Simulation summary

Formula & Space group & Case & Functional & Remark & Result & observed \\
\hline
Co$_3$Pd$_2$Cu$_4$H$_5$ & I4/mmm, No. 139 & double counting: fixed, bands: r2scan, kelvin: 600 & r2SCAN+DMFT at 600 K with a fixed double counting & - & magnetic-ion character at the poorer band edge in DMFT, set to 0 if gapless or if a wide band determines the gap 0.00 % & - \\
NbMoSn2S8 & Pmm2 & neutral Mo-on-Sn antisite (site 1 of 2), 24-atom cell, from the pure elements & HSE06 & doubtful: it includes the strain energy of another functional's geometry & defect formation energy -1.73 eV & - \\
BaSi(PO$_4$)$_2$ & C2/m, No. 12 & - & r²SCAN & - & implicit (volume expansion) part of the temperature derivative of the energy gap at 300 K -0.25 meV/K; zero-point lattice expansion (ZPLE) contribution to the band gap ZPR -50 meV; lattice-expansion term of the band-gap renormalisation at 300 K -100 meV & - \\
Tl$_3$AsSe$_3$ & R3m, No. 160 & - & HSE03 & - & V/N 30.9 Å3/atom & volume = 28.50 Å³/atom (diffraction) \\
K2NiF4-type Sr$_2$VO$_4$ & - & - & r2SCAN+U & - & magnetic moment per atom 0.00 μ_B/atom & - \\
B19 WIr & Pmma, No. 51 & - & r²SCAN & - & mean W Bader volume 13.0 Å³; mean Ir Bader volume 16.7 Å³ & - \\
Ca2CuAuO4 & P4/mmm & - & r²SCAN & - & E$_f$ -1.76 eV/atom & - \\
Na2AgInI6 & R3 & - & r2SCAN+rVV10 & - & mean Na Bader volume 9.9 Å³; mean Ag Bader volume 27.1 Å³; mean In Bader volume 18.0 Å³; mean I Bader volume 49.5 Å³ & - \\